Simulation summary

Ti3Pt in Pm-3n
functional: LAK
calculated band gap: 0.00 eV
expt.: band gap 0 eV (a metal, no gap)

rhombohedral MgCrN2 in R-3m
functional: DFT-HSE06
calculated band gap: 0.00 eV

tetragonal ZrCd2Tl in P4/mmm
functional: DFT-r2SCAN
calculated band gap: 0.00 eV

monoclinic KMo2Cl4F3 in C2
functional: DFT-HSE06
calculated band gap: 3.73 eV